{"formula": "K2NiTe2", "sg": "Immm", "xc": "r²SCAN+rVV10", "mean atomic volume [A^3/atom]": 30.5}
{"formula": "FeTlRb₂F₆", "sg": "P2₁/c, #14", "xc": "r²SCAN+U", "mean atomic volume [A^3/atom]": 18.5}
{"formula": "ordered Sr₀.₂₅Ca₀.₇₅S", "sg": "P4/mmm, #123", "xc": "GGA-PBEsol", "mean atomic volume [A^3/atom]": 23.5}
{"formula": "BiRuTa", "sg": "F4̄3m, #216", "xc": "LAK", "mean atomic volume [A^3/atom]": 21.4}
{"formula": "zincblende MgS", "xc": "r2SCAN meta-GGA", "mean atomic volume [A^3/atom]": 22.7, "lab value": "MgS (Fm-3m): volume 17.61 Å³/atom (diffraction)"}
{"formula": "CoCrCaC₂", "sg": "I4̄m2, #119", "xc": "r2SCAN meta-GGA", "mean atomic volume [A^3/atom]": 12.3}
{"formula": "CaC", "sg": "C2/m, #12", "xc": "vdW-DF-cx", "mean atomic volume [A^3/atom]": 21.7}
{"formula": "YAs15O24", "sg": "Pm", "xc": "r2SCAN meta-GGA", "mean atomic volume [A^3/atom]": 17.4}
{"formula": "Al₄CuAg₃Te₈", "sg": "P4̄, #81", "xc": "GGA-PBEsol", "mean atomic volume [A^3/atom]": 29.1}
{"formula": "Ru₅Y₂GeB₂", "sg": "P4/mbm, #127", "xc": "r2SCAN meta-GGA", "mean atomic volume [A^3/atom]": 13.9}
{"formula": "MgNiAgIn", "sg": "F-43m", "xc": "MS-B86bl", "mean atomic volume [A^3/atom]": 16.6}
{"formula": "PuZnKS₃", "sg": "Cmcm, #63", "xc": "r²SCAN+rVV10", "mean atomic volume [A^3/atom]": 25.0}
{"formula": "Zr₂Sr₃BaS₄Te₄", "sg": "Amm2, #38", "xc": "HSE06 hybrid DFT", "mean atomic volume [A^3/atom]": 30.2}
{"formula": "Au₇Cu₅La", "sg": "Imm2, #44", "xc": "r2SCAN meta-GGA", "mean atomic volume [A^3/atom]": 16.6}
{"formula": "Al7As5Sb2", "sg": "R3m", "case": "at 3 GPa", "xc": "HISS", "mean atomic volume [A^3/atom]": 23.5}
{"formula": "Bi₃Al₂Ga₃Sb₂", "sg": "C2, #5", "xc": "GGA-PBEsol", "mean atomic volume [A^3/atom]": 30.6}
{"formula": "LiFeP2O7", "sg": "P1", "xc": "r²SCAN+U", "mean atomic volume [A^3/atom]": 11.5, "lab value": "LiFeP2O7 (P21): volume 11.51 Å³/atom (diffraction)"}
{"formula": "AuS", "sg": "C2/m, #12", "xc": "r2SCAN meta-GGA", "mean atomic volume [A^3/atom]": 23.0}
{"formula": "Al₂Ga₂Yb", "sg": "I4/mmm, #139", "xc": "GGA-PBEsol", "mean atomic volume [A^3/atom]": 18.9}
{"formula": "HgNi₄Hf", "sg": "F4̄3m, #216", "xc": "TM", "mean atomic volume [A^3/atom]": 13.1}
{"formula": "BiCa₂Cl", "sg": "R3̄m, #166", "xc": "MS0", "mean atomic volume [A^3/atom]": 31.5}
{"formula": "Hf₃SrBaS₈", "sg": "Cm, #8", "xc": "r²SCAN+D3(BJ)", "mean atomic volume [A^3/atom]": 26.0}
{"formula": "Al₄PtCoRh₂", "sg": "R3̄m, #166", "xc": "GGA-PBEsol", "mean atomic volume [A^3/atom]": 13.0}
{"formula": "TiIn₇As₈S₃₂", "sg": "I4̄, #82", "xc": "r²SCAN+rVV10", "mean atomic volume [A^3/atom]": 25.2}
{"formula": "AlGa₃PAs₃", "sg": "P3m1, #156", "case": "ε_biax = -2% in the (0001) plane", "xc": "GGA-PBEsol", "mean atomic volume [A^3/atom]": 21.3}
{"formula": "ReTiS₃Se", "sg": "R3m, #160", "xc": "rVV10", "mean atomic volume [A^3/atom]": 19.2}
{"formula": "SrAuGe", "sg": "P63/mmc", "xc": "r2SCAN meta-GGA", "mean atomic volume [A^3/atom]": 25.5}
{"formula": "Cs2PdBi2", "sg": "Cmcm", "xc": "GGA-PBEsol", "mean atomic volume [A^3/atom]": 39.6}
{"formula": "C36H34N2", "sg": "P-1", "xc": "r²SCAN+rVV10", "mean atomic volume [A^3/atom]": 9.0}
{"formula": "Ba3Bi2TeO9", "sg": "P-3c1", "xc": "vdW-DF3-opt2", "mean atomic volume [A^3/atom]": 16.5, "lab value": "volume 16.41 Å³/atom (diffraction)"}
{"formula": "Mg₂GeSe₄", "sg": "I4̄2m, #121", "xc": "GGA-PBEsol", "mean atomic volume [A^3/atom]": 27.1}
{"formula": "TiHfGe", "sg": "P4/mbm, #127", "case": "(1,1) superlattice", "xc": "GGA-PBEsol", "mean atomic volume [A^3/atom]": 17.4}